Q: What does DFT (r2SCAN) give for orthorhombic CaLaPtRh in No. 38?
A: The energy of formation is -0.86 eV/atom.

Task: estimate the r2SCAN+rVV10 result for tetragonal AlBi4In3 in No. 121.
Answer: energy of formation -0.02 eV/atom

Task: estimate the DFT (r2SCAN) result for tetragonal AgCu6Pt in No. 123.
Answer: energy of formation -0.04 eV/atom

Q: What does DFT (LDA) give for La3CAs in Pm-3m?
A: The energy of formation is -0.39 eV/atom.

Task: estimate the DFT (r2SCAN) result for MgPb2SnSe2S2 in Cm (1 + 1 superlattice).
Answer: energy of formation -0.79 eV/atom

Task: estimate the r2SCAN+rVV10 result for monoclinic Ag2Ga2SeTe3 in No. 5.
Answer: energy of formation -0.35 eV/atom

Task: estimate the hybrid DFT (HSE06) result for hexagonal CW in No. 187.
Answer: energy of formation -0.18 eV/atom
In experiments on it, the formation enthalpy is -37.7 kJ/mol (298 K).

Q: What does DFT (r2SCAN) give for Lu4Te5 in P63/mmc?
A: The energy of formation is -1.38 eV/atom.

Q: What does DFT (LDA) give for tetragonal Ni3PdSi2 in No. 99?
A: The energy of formation is -0.63 eV/atom.

Task: estimate the optPBE-vdW result for rhombohedral Bi2Ga3In4P5 in No. 160 (remark: doubtful: it includes the strain energy of another functional's geometry).
Answer: energy of formation 0.01 eV/atom

Task: estimate the r2SCAN+U result for CsPuRuO6 in Imma.
Answer: energy of formation -1.98 eV/atom

Task: estimate the DFT (r2SCAN) result for Ba2DyOsO6 in Fm-3m.
Answer: energy of formation -2.79 eV/atom

Q: What does r2SCAN+rVV10 give for KAuS in Cmcm?
A: The energy of formation is -0.84 eV/atom.

Task: estimate the r2SCAN+rVV10 result for ScCoBC in Pmc21.
Answer: energy of formation -0.39 eV/atom

Q: What does r2SCAN+rVV10 give for tetragonal GeSe4Zn2 in No. 121?
A: The energy of formation is -0.60 eV/atom.

Task: estimate the vdW-DF-cx result for monoclinic GeO3Zn in No. 15 (remark: doubtful: it includes the strain energy of another functional's geometry).
Answer: energy of formation -1.62 eV/atom

Task: estimate the DFT (r2SCAN) result for hexagonal C2GaTa3 in No. 194.
Answer: energy of formation -0.64 eV/atom

Q: What does DFT (r2SCAN) give for PdHfO4 in Cmmm?
A: The energy of formation is -2.05 eV/atom.

Q: What does DFT (r2SCAN) give for rhombohedral GeMgO12S3 in No. 161?
A: The energy of formation is -1.66 eV/atom.

Q: What does DFT (r2SCAN) give for YPd2Zn4 in P42/mnm?
A: The energy of formation is -0.56 eV/atom.

Q: What does DFT (r2SCAN) give for trigonal Ni12Si7Ti2 in No. 147?
A: The energy of formation is -0.58 eV/atom.

Task: estimate the DFT (r2SCAN) result for Ca2InF7 in P21/c.
Answer: energy of formation -3.67 eV/atom

Q: What does DFT (PBEsol) give for trigonal Ge2HfZr2 in No. 156?
A: The energy of formation is -0.27 eV/atom.

Task: estimate the DFT (LDA) result for monoclinic Ba(IO3)2·H2O in No. 15.
Answer: energy of formation -1.33 eV/atom
In experiments on it, the formation enthalpy is -1322 kJ/mol for BaH2I2O7, or -1.142 eV/atom (compiled standard thermodynamic table).

Task: estimate the DFT (r2SCAN) result for monoclinic Na3Sc2Se6Tm in No. 12.
Answer: energy of formation -1.89 eV/atom

Task: estimate the DFT (LDA) result for tetragonal BaN2O4SrTa2 in No. 107 (remark: doubtful: it includes the strain energy of another functional's geometry).
Answer: energy of formation -2.70 eV/atom

Q: What does DFT (r2SCAN) give for Hf2Ti2N3 in R-3m?
A: The energy of formation is -1.69 eV/atom.

Task: estimate the DFT (r2SCAN) result for triclinic Cs2Np3O12Pa in No. 2.
Answer: energy of formation -3.13 eV/atom

Q: What does r2SCAN+D4 give for orthorhombic C2NiY in No. 38?
A: The energy of formation is -0.44 eV/atom.

Q: What does r2SCAN+rVV10 give for orthorhombic Br4CsGaK2 in No. 63?
A: The energy of formation is -1.56 eV/atom.

Task: estimate the r2SCAN+SOC result for Ta5C3P2 in R-3m.
Answer: energy of formation -0.80 eV/atom

Task: estimate the PET-MAD-S 1.6 (machine-learned potential) result for tetragonal Al8Au in No. 139.
Answer: energy of formation -0.08 eV/atom